First-principles data

Task: estimate the r2SCAN meta-GGA result for IrPdIn2 in P4/mmm.
Answer: volume 17.1 Å³/atom

Q: What does DFT (PBEsol) give for tetragonal YPdAgGe2 in #119?
A: The volume is 18.3 Å³/atom.

Task: estimate the r2SCAN meta-GGA result for orthorhombic MgCu2ZnO4 in #25 (Pmm2-ordered, unlike-pair fraction 33%).
Answer: volume 10.9 Å³/atom

In experiments on TiSi2 (Fddd), the volume is 14.14 Å³/atom (diffraction).
Q: What does PET-OMat (a learned potential that was trained on PBE), at its own relaxed structure and not DFT's give for C54 titanium disilicide?
A: The volume is 14.1 Å³/atom.

Q: What does DFT (PBEsol) give for tetragonal BeMgZn2Te4 in #111?
A: The volume is 27.7 Å³/atom.

Q: What does PET-OMat-S (machine-learned potential) give for Na2InGaH4 in Amm2 (+1.6% uniaxial strain along [001])?
A: The volume is 17.0 Å³/atom.

Q: What does r²SCAN+rVV10 give for monoclinic Bi4Sb3Te in #6?
A: The volume is 32.8 Å³/atom.

When La11Mn3C18 (R-3) is measured, the volume is 16.83 Å³/atom (295 K, diffraction).
Task: estimate the r2SCAN meta-GGA result for rhombohedral La11Mn3C18 in #148.
Answer: volume 16.7 Å³/atom